{"compound": "radium strontium oxide RaSr5O6", "space_group": "C2/m, monoclinic", "method": "r2SCAN meta-GGA", "principal EFG component Vzz at the Ra site [×10²¹ V/m²]": 5.57, "EFG asymmetry (Ra)": 0.41}
{"compound": "calcium indium aluminum fluoride CaInAlF6", "space_group": "P312, trigonal", "method": "r2SCAN meta-GGA", "wavenumber of the highest-lying longitudinal polar phonon [cm⁻¹]": 635}
{"compound": "Cl1 O4 Pb1 Re1", "space_group": "C2/m, monoclinic", "method": "r2SCAN+rVV10", "electron effective mass [m0]": 3.40}
{"compound": "barium strontium silicide BaSrSi2", "space_group": "Amm2, orthorhombic", "method": "r2SCAN meta-GGA", "Fermi-level DOS projected onto Ba 5d orbitals (per eV per Ba atom)": 0.43, "Fermi-level DOS projected onto Sr 4d orbitals (per eV per Sr atom)": 0.26, "Fermi-level DOS projected onto Si 3p orbitals (per eV per Si atom)": 0.12}
{"compound": "intermetallic ScHf5Zn6", "space_group": "Immm, orthorhombic", "method": "r2SCAN meta-GGA", "remark": "metallic, and in good metals electrons carry most of the heat", "bulk modulus divided by modulus of rigidity": 2.29, "P-wave velocity VP [km s⁻¹]": 4.23, "transverse wave speed cT [km s⁻¹]": 2.22, "average elastic wave velocity vm [km s⁻¹]": 2.49, "θD [K]": 284, "minimum lattice contribution to the thermal conductivity [W m-1 K-1]": 0.71}
{"compound": "osmium germanide OsGe2", "space_group": "C2/m, monoclinic", "system": "holes", "method": "HSE06 + spin-orbit coupling", "peak τ-scaled power factor σS²/τ at 300 K under the constraint abs(S) ≥ 100 μV K⁻¹ [×10¹⁰ W/(m K² s)]": 13}
{"compound": "intermetallic MnAu9Ni2", "space_group": "P4/mmm, tetragonal", "method": "OFR2", "mean density of states in a window of roughly ±0.4 eV centred on EF [states/eV per atom]": 0.778, "spin polarization near the Fermi level [%]": 9.48, "largest local spin magnetic moment μ_spin [Bohr magnetons]": 4.152}
{"compound": "copper aluminum chromium sulfide CuAl2Cr3S8", "space_group": "R3m, rhombohedral", "method": "r2SCAN meta-GGA", "energy above the convex hull [meV/atom]": 0.0, "atomization energy per atom [eV atom⁻¹]": 4.33, "density [g cm⁻³]": 3.59}
{"compound": "iridium germanide IrGe", "space_group": "Pnma, orthorhombic", "system": "selenium interstitial defect (Se_i)", "method": "r2SCAN meta-GGA", "remark": "in a cell of 16 atoms", "binding energy (BE) of one additional Se atom [eV]": -2.43, "V(host + one Se atom) − V(host) [Å3]": 25.0}
{"compound": "C15H10BrClO3", "space_group": "P-1, triclinic", "method": "r2SCAN+rVV10 shifted to the HSE06 gap", "589 nm refractive index for polarization 42° off the c-axis": 1.70, "589 nm refractive index for polarization 48° off the c-axis": 1.76, "refractive index at 589 nm in a direction 37° from the a axis": 2.05}
{"compound": "CsHgPo", "space_group": "Immm", "method": "r2SCAN+rVV10", "calculated fundamental gap including spin–orbit effects [eV]": 0.08}
{"compound": "InAsS3", "space_group": "Cmc21", "method": "GW (G0W0 from r2SCAN)", "calculated energy band gap [eV]": 1.57}
{"compound": "C2 O1 Zr6", "space_group": "Pnnm, orthorhombic", "method": "SevenNet-l3i5 (machine-learned potential)", "minimum optical phonon frequency ω_min at the Γ point (imaginary modes negative) [cm⁻¹]": 68.09}
{"compound": "intermetallic TiNb4Mo3", "space_group": "Pmmm, orthorhombic", "method": "r2SCAN meta-GGA", "reflectance (λ = 450 nm) [%]": 57, "reflectance (λ = 550 nm) [%]": 58, "reflectance (λ = 633 nm) [%]": 60, "reflectance (λ = 650 nm) [%]": 60}
{"compound": "intermetallic BaAu2Ga", "space_group": "Pnma, orthorhombic", "method": "r2SCAN meta-GGA", "plasma energy [eV]": 2.54, "root-mean-square Fermi velocity [×10⁵ m/s]": 4.88, "ρ0λ product [×10⁻¹⁶ Ω m²]": 41.8, "smallest principal plasma frequency [eV]": 1.95, "plasma frequency along the direction where it is highest [eV]": 3.18, "ρλ along the most favorable axis [×10⁻¹⁶ Ω m²]": 29.4}
{"compound": "SnNb2O6", "space_group": "C2/c", "system": "-4.5% biaxial strain in the (001) plane, other dimensions held", "method": "r2SCAN meta-GGA", "calculated energy band gap [eV]": 1.59, "experiment": "unstrained SnNb2O6 (C2/c): band gap = 2.4 eV"}
{"compound": "barium scandium phosphide BaSc2P2", "space_group": "I4/mmm, tetragonal", "method": "r2SCAN+rVV10", "⟨ε2^inter⟩ (800–2500 nm)": 13}
{"compound": "lanthanum oxide LaO", "space_group": "Fddd, orthorhombic", "method": "r2SCAN+rVV10", "remark": "metallic, and in good metals electrons carry most of the heat", "bulk modulus divided by modulus of rigidity": 2.10, "P-wave velocity VP [km s⁻¹]": 4.34, "transverse wave speed cT [km s⁻¹]": 2.34, "average elastic wave velocity vm [km s⁻¹]": 2.62, "θD [K]": 266, "minimum lattice contribution to the thermal conductivity [W m-1 K-1]": 0.59, "experiment": "LaO (Fm-3m): Debye temperature = 305 K (polycrystal, calorimetric, normal-state heat capacity)"}
{"compound": "intermetallic MgTi2Ta", "space_group": "P4/mmm, tetragonal", "method": "r2SCAN meta-GGA", "plasma energy [eV]": 3.04, "root-mean-square Fermi velocity [×10⁵ m/s]": 2.52, "ρ0λ product [×10⁻¹⁶ Ω m²]": 14.5, "smallest principal plasma frequency [eV]": 2.82, "plasma frequency along the direction where it is highest [eV]": 3.14, "ρλ along the most favorable axis [×10⁻¹⁶ Ω m²]": 13.8}
{"compound": "intermetallic Sc8MgHf2", "space_group": "C2/m, monoclinic", "method": "r2SCAN meta-GGA", "heat of formation [eV atom⁻¹]": 0.06}
{"compound": "mercury zinc sulfide HgZnS2", "space_group": "P-4m2, tetragonal", "system": "hydrogen interstitial defect (H_i)", "method": "DD-RSH-CAM", "ε(+/0) − Ev [eV]": 1.91, "Ec − ε(+/0) [eV]": 0.00}
{"compound": "Sc2RhAl3", "space_group": "P63/mmc", "method": "r2SCAN meta-GGA", "imaginary part of the dielectric constant due to interband transitions at 3 eV": 12, "imaginary part of the dielectric constant due to interband transitions at 5 eV": 9.4}
{"compound": "intermetallic WIr2Ga", "space_group": "P4/mmm, tetragonal", "method": "PET-OMat-S (machine-learned potential)", "Hill-averaged shear modulus GH [GPa]": 114.8, "isotropic Young's modulus in the Voigt–Reuss–Hill (VRH) scheme [GPa]": 299.4, "elastic modulus C11 [GPa]": 491.8, "elastic modulus C12 [GPa]": 127.0, "elastic modulus C13 [GPa]": 176.1, "elastic modulus C33 [GPa]": 356.1}
{"compound": "Nb0.75Mn0.25NiP", "space_group": "Pnma", "system": "random alloy", "method": "r2SCAN meta-GGA", "mixing enthalpy [meV/atom]": 16.1, "enthalpic interaction parameter [eV per shared site]": 0.257, "density [g cm⁻³]": 7.55, "volume in excess of the Vegard's law prediction [%]": 0.6}
{"compound": "rhodium boride Rh7B3", "space_group": "P63mc, hexagonal", "method": "r2SCAN meta-GGA", "reflectance (λ = 450 nm) [%]": 56, "reflectance (λ = 550 nm) [%]": 63, "reflectance (λ = 633 nm) [%]": 67, "reflectance (λ = 650 nm) [%]": 68}
{"compound": "AgInS2(110) [I-42d] with an Au(110) [Fm-3m] overlayer", "method": "r2SCAN+rVV10 with HSE06 band edges", "remark": "this method failed a lab check: a barrier's change between two metals on one substrate", "n-SBH [eV]": 0.576, "p-SBH [eV]": 0.878}
{"compound": "Ba6HfO8", "space_group": "Fm-3m", "system": "neutral Ar interstitial, 30-atom cell", "method": "r2SCAN meta-GGA", "maximum change in position of a host atom [Å]": 0.013}
{"compound": "ytterbium gold silicide YbAu2Si2", "space_group": "I4/mmm, tetragonal", "method": "r2SCAN meta-GGA", "mean net atomic charge of Yb from Bader analysis [e]": 1.51, "mean net atomic charge of Au from Bader analysis [e]": -0.91, "mean net atomic charge of Si from Bader analysis [e]": 0.16}
{"compound": "intermetallic Ru4Zn3", "space_group": "I4/mmm, tetragonal", "method": "r2SCAN meta-GGA", "heat of formation [eV atom⁻¹]": -0.05}
{"compound": "intermetallic LaYNi2Al4", "space_group": "Amm2, orthorhombic", "method": "r2SCAN meta-GGA", "mean net atomic charge of La from Bader analysis [e]": 1.29, "mean net atomic charge of Y from Bader analysis [e]": 1.60, "mean net atomic charge of Ni from Bader analysis [e]": -3.04, "mean net atomic charge of Al from Bader analysis [e]": 0.80}
{"compound": "wurtzite InAs", "space_group": "P63mc", "system": "interstitial As, in the growth that favours it most", "method": "r2SCAN+rVV10 with HSE06 band edges", "formation energy with the Fermi level at midgap [eV]": 2.39}
{"compound": "Se1 Te1 Zn2", "space_group": "Cm, monoclinic", "system": "temperature: 300 K", "method": "r2SCAN+rVV10", "median mean free path (MFP) of heat-conducting phonons [nm]": 110, "median speed of heat-carrying phonons [km s⁻¹]": 2.1, "median lifetime of heat-carrying phonons [ps]": 52}